First-principles data

With r²SCAN+rVV10, we obtain for tetragonal InCuGeS4 (I-4) a crystallographic density D_x of 4.11 g cm⁻³, an energy relative to competing phases of 2 meV atom⁻¹ and an atomization energy per atom of 3.85 eV/atom. When InCuGeS4 (tetragonal) is measured, the density is 4.02 g/cm³ (directly measured density).
Calculations on hexagonal Os3PuB2 (P6/mmm) with r2SCAN yield a spectral width of the hyperbolic regime of 0.00 eV and an absorptive part ε_2 of the interband dielectric function averaged from 800 to 2500 nm of 47.
Calculations on tetragonal Rh4TiMg2Ge (P4/mmm) with r2SCAN yield a main component V_zz of the EFG tensor at Ti of 0.65 ×10²¹ V/m², an EFG asymmetry (Ti) of 0.00, an abs(C_Q) for Ti of 3.88 MHz, a highest ν_NQR(Ti) of 0.831 MHz, a main component V_zz of the EFG tensor at Rh of 2.76 ×10²¹ V/m² and an EFG asymmetry (Rh) of 0.56.
With r2SCAN, we obtain for orthorhombic Cr6W5Ti (Immm) a bulk elastic modulus of 263 GPa.
With r2SCAN, we obtain for half-Heusler HfPdSn (F-43m) a cell volume per atom of 21.1 A^3/atom. Measurements on it find a volume of 20.83 Å³/atom (diffraction).
With r2SCAN, we obtain for the (100) tetragonal NiLaPN surface (P4/nmm) (top layer NiLaPN, then NiLaPN) a perpendicular relaxation of the outermost lanthanum atoms away from the slab's central plane of -0.12 Å, a perpendicular relaxation of the outermost nickel atoms away from the slab's central plane of -0.17 Å, a perpendicular relaxation of the outermost phosphorus atoms away from the slab's central plane of 0.03 Å and a perpendicular relaxation of the outermost nitrogen atoms away from the slab's central plane of -0.18 Å.
With HSE06, we obtain for monoclinic Ag3SbTe4 (C2/m) a theoretical energy gap of 0.00 eV.
With TM, we obtain for CrWN2 (Cm) (-2.25% biaxial strain in the (001) plane) a density of electronic states g(E) within roughly 0.4 eV on either side of the Fermi level of 0.424 states/eV per atom and a maximum atom-resolved spin moment of 2.221 μ_B.
Calculations on orthorhombic ThScO3 (Pnma) with r²SCAN+rVV10 yield a crystallographic density D_x of 8.13 g cm⁻³, an energy relative to competing phases of 226 meV atom⁻¹, an atomization energy per atom of 7.47 eV/atom and a density of states at the Fermi level of 0.18 per eV per atom.
With optPBE-vdW, we obtain for neutral sulfur on the molybdenum site (S_Mo) in orthorhombic MoW3S2Te6 (Pmm2) (48 atoms per supercell, pure elements as reference) (remark: doubtful: it includes the strain energy of another functional's geometry) a defect formation enthalpy ΔH_f of 3.97 eV.
With r2SCAN, we obtain for monoclinic AuAg2F3 (C2/m) (remark: has imaginary modes; may be too low, without LO-TO splitting) an ω_max of 405 1/cm.
With PBEsol, we obtain for tetragonal PtFe4Mn4 (I4/mmm) a cell volume per atom of 11.3 A^3/atom.